Y2H2Se (P-3m1) by r²SCAN => volume 17 Å³ per atom
Heusler TiCu2Al, at a pressure of 4 GPa by LDA => volume 12 Å³ per atom [experimental value: TiCu2Al (Fm-3m) at ambient pressure: volume 13.66 Å³/atom (diffraction)]
Zn7Al (Fm-3m) by r²SCAN => volume 15 Å³ per atom
K8OBr6 (Fm-3m) by r²SCAN => volume 37 Å³ per atom
ScInAlN3 (P3m1), uniaxial strain ε = +2% along [0001] by LDA => volume 11 Å³ per atom
RuIrSb2 (P21/m) by r²SCAN => volume 19 Å³ per atom
CdZnSeTe (R3m) by LDA => volume 27 Å³ per atom
monoclinic Y2WO6 by r2SCANh => volume 12 Å³ per atom [experimental value: Y2WO6 (P212121): volume 12.98 Å³/atom (diffraction)]
TaNbNi4Ir2 (Amm2) by r²SCAN => volume 13 Å³ per atom
NaNbS2 (P63/mmc) by rev-vdW-DF2 => volume 18 Å³ per atom [experimental value: volume 17.81 Å³/atom (diffraction)]
naquite (FeSi) by LDA => volume 10 Å³ per atom
SbNH3Cl7 (P1) by r²SCAN => volume 22 Å³ per atom